{"formula": "Hf2CuCd(001) surface", "sg": "P4mm", "xc": "RPBE", "hydrogen adsorption energy calculated with the RPBE functional [eV]": -0.24, "RPBE Ead(CH3) [eV]": 0.96, "E_ads(H) − E_ads(CH3) (RPBE) [eV]": -1.20}
{"formula": "Sr2La3Sb3As", "sg": "P63/mcm", "xc": "r²SCAN", "net magnetic moment μ [Bohr magnetons per atom]": 0.09}
{"formula": "MgF2", "sg": "P-4m2", "xc": "PBE", "net magnetic moment μ [Bohr magnetons per atom]": 0.00}
{"formula": "NaTl3V2O6F2", "sg": "P-3m1", "xc": "r²SCAN+rVV10", "theoretical density [g/cm^3]": 6.26, "formation energy ΔEcp relative to the most competing phases [meV atom⁻¹]": 30, "cohesive energy (E_coh) [eV/atom]": 4.82}
{"formula": "RbTaO3", "sg": "R3m", "xc": "r²SCAN+rVV10", "net magnetic moment μ [Bohr magnetons per atom]": 0.00}
{"formula": "CaF2-type PtAl2", "xc": "r²SCAN", "lowest zone-center optical phonon frequency (negative if imaginary) [1/cm]": 237.7, "electron-phonon coupling constant λ": 0.432, "mean free path le of conduction electrons at 300 K [nm]": 13.22}
{"formula": "La2MgO4", "sg": "I4/mmm", "xc": "r²SCAN", "net magnetic moment μ [Bohr magnetons per atom]": 0.00}
{"formula": "DyPt2Ga", "sg": "Pnma", "xc": "PBE", "G-modulus [GPa]": 41.9, "elastic modulus [GPa]": 113}
{"formula": "CoTa4Te4", "sg": "P4/m", "xc": "r²SCAN+rVV10", "highest magnetic moment on any atom [μB]": 0.19, "volume magnetization μ0M [T]": 0.00, "magnitude of the spin polarisation P at the Fermi energy [%]": 0.0, "FM stabilisation energy against the most favourable competing order [meV per magnetic atom]": -2}
{"formula": "delta-TiH2", "sg": "Fm-3m", "xc": "PBE", "cell volume per atom [Å³ per atom]": 7.2, "observed": "volume 7.25 Å³/atom (diffraction)"}
{"formula": "ZrICl", "sg": "P2/m", "xc": "r²SCAN+rVV10", "minimum plasma energy over polarizations [eV]": 0.92, "planar-surface αs [%]": 52, "−Re(ε)/Im(ε) at a wavelength of 633 nm": 0.19, "reflectivity at 633 nm [%]": 50, "luminous transmittance in daylight (10 nm film) [%]": 80, "difference in reflectivity between polarization directions at a wavelength of 633 nm [points]": 47}
{"formula": "Ti3O5", "sg": "C2/m", "case": "double counting: fixed, kelvin: 600", "xc": "PBEsol+DMFT at 600 K with a fixed double counting, paramagnetic", "energy gap from paramagnetic DMFT [eV]": 0.0, "DMFT mass enhancement": 1.3, "DMFT Sommerfeld coefficient per mole of formula units [mJ/(mol K²)]": 9.5, "maximum persistent local moment μ_loc (one Cartesian component, paramagnetic DMFT) [μB]": 0.1, "largest unscreened (instantaneous) local moment along one axis within DMFT [μB]": 1.32}